Computed values

In₂SSeTe [P2₁/m] was studied in LDA, where its density of states within about 0.2 eV of the Fermi energy equals 0.090 states/eV per atom. Sc₂YS₃ [P-3m1] was studied in LDA, where its density of states within about 0.2 eV of the Fermi energy equals 0.460 states/eV per atom. silver(II) sulfate [I-4] was studied in r2SCAN+SOC (remark: doubtful: a missing or small moment may come from starting with too little spin, or none), where its density of states within about 0.2 eV of the Fermi energy equals 0.613 states/eV per atom. Ag₃Au₂ [R-3m] was studied in optB88-vdW, where its density of states within about 0.2 eV of the Fermi energy equals 0.273 states/eV per atom. Ti3In [I4/mmm] was studied in LDA (VWN), where its density of states within about 0.2 eV of the Fermi energy equals 1.010 states/eV per atom and its Fermi-surface average of v_F equals 2.380 10⁵ m/s. isoferroplatinum (Pt₃Fe) (ε_[111] = +1.6%, uniaxial) was studied in PBEsol+SOC (remark: not the ground state), where its density of states within about 0.2 eV of the Fermi energy equals 1.146 states/eV per atom, its max. atomic spin moment m_s equals 3.220 Bohr magnetons and its largest absolute orbital contribution to an atom's magnetic moment equals 0.080 Bohr magnetons. When unstrained Pt3Fe (Cu3Au type, Pm-3m) is measured, the ordered moment is 3.3 μB (for Fe, atomically ordered, neutron diffraction). Within GGA-PBEsol, BaMn2In2 [I4/mmm] is found to have a density of states within about 0.2 eV of the Fermi energy of 1.076 states/eV per atom and a max. atomic spin moment m_s of 3.864 Bohr magnetons. IrGe [Pnma] (under +3.6% shear between [100] and [001]) was studied in LDA, where its density of states within about 0.2 eV of the Fermi energy equals 0.539 states/eV per atom. RhPt [R-3m] was studied in HSE06, where its density of states within about 0.2 eV of the Fermi energy equals 1.193 states/eV per atom and its Fermi-surface average of v_F equals 5.404 10⁵ m/s. Ga₂Mg₅Sr [Immm] was studied in TM, where its density of states within about 0.2 eV of the Fermi energy equals 0.390 states/eV per atom. AlHf₂N₃ [Immm] (same cell size and shape as Hf₂ZrN₃) was studied in r²SCAN, where its density of states within about 0.2 eV of the Fermi energy equals 0.264 states/eV per atom. Zr2VB4 [Immm] (+2.4% biaxial strain in the (001) plane) was studied in TM, where its density of states within about 0.2 eV of the Fermi energy equals 0.497 states/eV per atom, its E_strain equals 15.32 meV per atom and its avg. in-plane stress (+ = tension) equals 9.302 GPa. V2MoB4 [Immm] was studied in r²SCAN, where its density of states within about 0.2 eV of the Fermi energy equals 0.377 states/eV per atom. PtCaGe [Imm2] (at p = 4.5 GPa) was studied in optPBE-vdW, where its density of states within about 0.2 eV of the Fermi energy equals 0.358 states/eV per atom. PbAlTe₃ [P-31m] was studied in rev-vdW-DF2, where its density of states within about 0.2 eV of the Fermi energy equals 0.696 states/eV per atom. GaIn₂P₂As [Immm] (at p = 15 GPa) was studied in HSE06, where its density of states within about 0.2 eV of the Fermi energy equals 0.370 states/eV per atom. L12 GaFe₃ ((001) plane strained biaxially by +2%, remaining dimensions unchanged) was studied in vdW-DF2, where its density of states within about 0.2 eV of the Fermi energy equals 0.524 states/eV per atom, its Fermi-surface average of v_F equals 2.611 10⁵ m/s, its spin polarization near the Fermi level equals -54.71 %, its max. atomic spin moment m_s equals 2.414 Bohr magnetons, its E_strain equals 8.707 meV per atom and its avg. in-plane stress (+ = tension) equals 5.259 GPa. In experiments on unstrained GaFe3 (Fm-3m), the ordered moment is 2.5 μB (for Fe). Within r²SCAN, InTi₄SiN₂ [P-6m2] is found to have a density of states within about 0.2 eV of the Fermi energy of 0.507 states/eV per atom. TeSe [P63mc] was studied in r2SCAN-L, where its density of states within about 0.2 eV of the Fermi energy equals 0.370 states/eV per atom, its Fermi-surface average of v_F equals 2.782 10⁵ m/s and its E − E(P1) equals 358.8 meV per atom. The (001) facet of InRhLa₄ [C2/c] (11.2 Å thick film) was studied in HISS, where its density of states within about 0.2 eV of the Fermi energy equals 0.800 states/eV per atom. Within vdW-DF-cx, SnCd₂MgO₄ [Imm2] (at p = 5 GPa) is found to have a density of states within about 0.2 eV of the Fermi energy of 0.071 states/eV per atom. Within HSE06, Mo₂TiSi₃Ge₃ [C2] is found to have a density of states within about 0.2 eV of the Fermi energy of 0.181 states/eV per atom. Within r²SCAN, Ru₅Ta [P-62m] is found to have a density of states within about 0.2 eV of the Fermi energy of 1.014 states/eV per atom. Within LDA, In₂AuCu₂Co [P-4m2] is found to have a density of states within about 0.2 eV of the Fermi energy of 0.495 states/eV per atom.